{"formula": "palladium disulfide (PdS2)", "sg": "Cc, #9", "xc": "r2SCAN+rVV10", "mean atomic volume [Å³/atom]": 19.6, "experiment": "PdS2 (Pbca): volume = 18.99 Å³/atom (diffraction)"}
{"formula": "hexagonal lanthanum oxysulfide", "case": "(0001) in-plane biaxial strain of +1.5%", "xc": "PBEsol", "mean atomic volume [Å³/atom]": 19.5, "experiment": "unstrained La2O2S (P-3m1): volume = 19.70 Å³/atom (diffraction)"}
{"formula": "MoTaCN", "sg": "P3m1", "xc": "r2SCAN", "mean atomic volume [Å³/atom]": 10.4}
{"formula": "copper dialuminide (CuAl2)", "sg": "P-3m1, #164", "xc": "PBEsol", "mean atomic volume [Å³/atom]": 14.3, "experiment": "CuAl2 (I4/mcm): volume = 14.96 Å³/atom (diffraction)"}